First-principles data

Formula, Symmetry, Case, Method, Result, observed
Ba2AsCl, R-3m, -, PET-OMAD-S (machine-learned potential), lowest zone-centre optic mode frequency (negative when imaginary) 72.36 cm-1; mean coefficient of linear thermal expansion at room temperature 27.49 ppm/K; heat-capacity-weighted average of the mode Grüneisen parameters at room temperature 1.866; isobaric heat capacity Cp at room temperature 102.48 J/(mol K); 298.15 K entropy 187.92 J/(mol K), -
PtAs2, "C2/c, No. 15", -, PBEsol, lowest zone-centre optic mode frequency (negative when imaginary) 61.99 cm-1; mean coefficient of linear thermal expansion at room temperature 4.689 ppm/K; heat-capacity-weighted average of the mode Grüneisen parameters at room temperature 0.559; isobaric heat capacity Cp at room temperature 69.75 J/(mol K); 298.15 K entropy 99.42 J/(mol K), -
MgTaNi2, "P4/mmm, No. 123", -, r²SCAN, lowest zone-centre optic mode frequency (negative when imaginary) 145.4 cm-1; mean coefficient of linear thermal expansion at room temperature 7.468 ppm/K; heat-capacity-weighted average of the mode Grüneisen parameters at room temperature 0.965; isobaric heat capacity Cp at room temperature 96.44 J/(mol K); 298.15 K entropy 134.64 J/(mol K), -
ZrIrSi, Pnma, -, r²SCAN, lowest zone-centre optic mode frequency (negative when imaginary) 92.30 cm-1; mean coefficient of linear thermal expansion at room temperature 7.121 ppm/K; heat-capacity-weighted average of the mode Grüneisen parameters at room temperature 1.953; isobaric heat capacity Cp at room temperature 69.42 J/(mol K); 298.15 K entropy 87.75 J/(mol K), -
Sc3AlN4, "Cmmm, No. 65", -, r²SCAN, lowest zone-centre optic mode frequency (negative when imaginary) 182.4 cm-1; mean coefficient of linear thermal expansion at room temperature 8.560 ppm/K; heat-capacity-weighted average of the mode Grüneisen parameters at room temperature 1.988; isobaric heat capacity Cp at room temperature 150.00 J/(mol K); 298.15 K entropy 118.96 J/(mol K), -
half-Heusler ScPtSn, -, -, PET-OMAD-S (machine-learned potential), lowest zone-centre optic mode frequency (negative when imaginary) 134.0 cm-1; mean coefficient of linear thermal expansion at room temperature 14.75 ppm/K; heat-capacity-weighted average of the mode Grüneisen parameters at room temperature 2.622; isobaric heat capacity Cp at room temperature 74.46 J/(mol K); 298.15 K entropy 118.26 J/(mol K), -
half-Heusler ZrPdGe, -, -, PET-OMAD-S (machine-learned potential), lowest zone-centre optic mode frequency (negative when imaginary) 183.4 cm-1; mean coefficient of linear thermal expansion at room temperature 7.628 ppm/K; heat-capacity-weighted average of the mode Grüneisen parameters at room temperature 1.469; isobaric heat capacity Cp at room temperature 71.43 J/(mol K); 298.15 K entropy 99.30 J/(mol K), -
Mo2RuNi, "P4/mmm, No. 123", -, PET-OMAD-S (machine-learned potential), lowest zone-centre optic mode frequency (negative when imaginary) 151.6 cm-1; mean coefficient of linear thermal expansion at room temperature 6.993 ppm/K; heat-capacity-weighted average of the mode Grüneisen parameters at room temperature 1.855; isobaric heat capacity Cp at room temperature 94.72 J/(mol K); 298.15 K entropy 120.80 J/(mol K), -
SrZn2As2, "P-3m1, No. 164", -, PET-OMAD-S (machine-learned potential), lowest zone-centre optic mode frequency (negative when imaginary) 68.67 cm-1; mean coefficient of linear thermal expansion at room temperature 15.71 ppm/K; α⊥c(300 K) 14.64 ppm/K; c-axis coefficient of thermal expansion (CTE) at room temperature 17.85 ppm/K; heat-capacity-weighted average of the mode Grüneisen parameters at room temperature 1.487; isobaric heat capacity Cp at room temperature 122.35 J/(mol K), -
GaAlO3, "R3c, No. 161", -, r²SCAN, lowest zone-centre optic mode frequency (negative when imaginary) 200.8 cm-1; mean coefficient of linear thermal expansion at room temperature 5.720 ppm/K; heat-capacity-weighted average of the mode Grüneisen parameters at room temperature 1.338; isobaric heat capacity Cp at room temperature 86.00 J/(mol K); 298.15 K entropy 64.45 J/(mol K), -
pyrite-type PtBi2, Pa-3, -, PBEsol, lowest zone-centre optic mode frequency (negative when imaginary) 41.50 cm-1; mean coefficient of linear thermal expansion at room temperature 10.40 ppm/K; heat-capacity-weighted average of the mode Grüneisen parameters at room temperature 1.848; isobaric heat capacity Cp at room temperature 75.30 J/(mol K); 298.15 K entropy 139.44 J/(mol K), PtBi2 (α): linear thermal expansion coefficient 11 10⁻⁶/K (293 K)
BAl3P3As, "Pmm2, No. 25", -, PBEsol, lowest zone-centre optic mode frequency (negative when imaginary) 79.31 cm-1; mean coefficient of linear thermal expansion at room temperature 3.242 ppm/K; heat-capacity-weighted average of the mode Grüneisen parameters at room temperature 0.503; isobaric heat capacity Cp at room temperature 162.48 J/(mol K); 298.15 K entropy 168.40 J/(mol K), -
beta-Ga2Se3, Cc, -, PBEsol, lowest zone-centre optic mode frequency (negative when imaginary) 46.56 cm-1; mean coefficient of linear thermal expansion at room temperature 10.29 ppm/K; heat-capacity-weighted average of the mode Grüneisen parameters at room temperature 0.611; isobaric heat capacity Cp at room temperature 118.55 J/(mol K); 298.15 K entropy 185.25 J/(mol K), "linear thermal expansion coefficient 8.9 10⁻⁶/K (monoclinic); Ga2Se3 (phase not stated): standard entropy 192.1 J/(mol K) (298 K); Ga2Se3 (α, F-43m): heat capacity 116.3 J/(mol K) (298 K)"
Ta2O5, "Cmmm, No. 65", at p = 3 GPa, PET-OMAD-S (machine-learned potential), lowest zone-centre optic mode frequency (negative when imaginary) 23.88 cm-1; mean coefficient of linear thermal expansion at room temperature -1.880 ppm/K; heat-capacity-weighted average of the mode Grüneisen parameters at room temperature -0.568; isobaric heat capacity Cp at room temperature 133.00 J/(mol K); 298.15 K entropy 145.67 J/(mol K), "Ta2O5 (phase not stated) at ambient pressure: linear thermal expansion coefficient 0.8 10⁻⁶/K (273 to 673 K, read from graph), heat capacity 135 J/(mol K) (300 K, crystalline material), standard entropy 142 J/(mol K) (298 K)"
Heusler alloy TiRu2Ge, -, -, PET-OMAD-S (machine-learned potential), lowest zone-centre optic mode frequency (negative when imaginary) 205.2 cm-1; mean coefficient of linear thermal expansion at room temperature 7.567 ppm/K; heat-capacity-weighted average of the mode Grüneisen parameters at room temperature 1.840; isobaric heat capacity Cp at room temperature 92.44 J/(mol K); 298.15 K entropy 106.72 J/(mol K), -
ScAlO3, R3c, -, r²SCAN, lowest zone-centre optic mode frequency (negative when imaginary) 244.2 cm-1; mean coefficient of linear thermal expansion at room temperature 5.230 ppm/K; heat-capacity-weighted average of the mode Grüneisen parameters at room temperature 0.987; isobaric heat capacity Cp at room temperature 87.60 J/(mol K); 298.15 K entropy 66.25 J/(mol K), "ScAlO3 (Pnma): linear thermal expansion coefficient 9 10⁻⁶/K (283 to 1373 K, high-temperature X-ray powder diffraction)"
MoV2, "Fd-3m, No. 227", -, PET-OMAD-S (machine-learned potential), lowest zone-centre optic mode frequency (negative when imaginary) 169.5 cm-1; mean coefficient of linear thermal expansion at room temperature 7.318 ppm/K; heat-capacity-weighted average of the mode Grüneisen parameters at room temperature 1.705; isobaric heat capacity Cp at room temperature 68.94 J/(mol K); 298.15 K entropy 82.68 J/(mol K), -
HfPtSi, "Pnma, No. 62", -, PBEsol, lowest zone-centre optic mode frequency (negative when imaginary) 77.15 cm-1; mean coefficient of linear thermal expansion at room temperature 7.602 ppm/K; heat-capacity-weighted average of the mode Grüneisen parameters at room temperature 2.001; isobaric heat capacity Cp at room temperature 68.91 J/(mol K); 298.15 K entropy 94.11 J/(mol K), -
ScInN2, "P4/nmm, No. 129", -, r²SCAN, lowest zone-centre optic mode frequency (negative when imaginary) 117.9 cm-1; mean coefficient of linear thermal expansion at room temperature 8.637 ppm/K; α⊥c(300 K) 8.807 ppm/K; c-axis coefficient of thermal expansion (CTE) at room temperature 8.297 ppm/K; heat-capacity-weighted average of the mode Grüneisen parameters at room temperature 1.875; isobaric heat capacity Cp at room temperature 80.84 J/(mol K), -
LaTaO4, "P2/c, No. 13", -, PET-OMAD-S (machine-learned potential), lowest zone-centre optic mode frequency (negative when imaginary) 92.07 cm-1; mean coefficient of linear thermal expansion at room temperature 8.107 ppm/K; heat-capacity-weighted average of the mode Grüneisen parameters at room temperature 1.105; isobaric heat capacity Cp at room temperature 120.66 J/(mol K); 298.15 K entropy 135.72 J/(mol K), LaTaO4 (layered perovskite): linear thermal expansion coefficient 5.33 10⁻⁶/K (dilatometry)
Au2O3, Fdd2, -, PBEsol, lowest zone-centre optic mode frequency (negative when imaginary) 88.64 cm-1; mean coefficient of linear thermal expansion at room temperature 5.492 ppm/K; heat-capacity-weighted average of the mode Grüneisen parameters at room temperature 0.592; isobaric heat capacity Cp at room temperature 95.85 J/(mol K); 298.15 K entropy 108.80 J/(mol K), "heat capacity 114.01 J/(mol K) (298 K), standard entropy 126 J/(mol K) (298 K)"
half-Heusler TaPtGa, -, -, PET-OMAD-S (machine-learned potential), lowest zone-centre optic mode frequency (negative when imaginary) 175.4 cm-1; mean coefficient of linear thermal expansion at room temperature 6.886 ppm/K; heat-capacity-weighted average of the mode Grüneisen parameters at room temperature 1.728; isobaric heat capacity Cp at room temperature 71.94 J/(mol K); 298.15 K entropy 103.71 J/(mol K), -
Ga3AlBSb5, "Imm2, No. 44", -, PET-OMAD-S (machine-learned potential), lowest zone-centre optic mode frequency (negative when imaginary) 43.96 cm-1; mean coefficient of linear thermal expansion at room temperature 5.331 ppm/K; heat-capacity-weighted average of the mode Grüneisen parameters at room temperature 0.621; isobaric heat capacity Cp at room temperature 230.0 J/(mol K); 298.15 K entropy 353.0 J/(mol K), -
AgGaSeTe, "I212121, No. 24", -, PBEsol, lowest zone-centre optic mode frequency (negative when imaginary) 22.25 cm-1; mean coefficient of linear thermal expansion at room temperature 5.507 ppm/K; heat-capacity-weighted average of the mode Grüneisen parameters at room temperature 0.593; isobaric heat capacity Cp at room temperature 96.28 J/(mol K); 298.15 K entropy 171.68 J/(mol K), -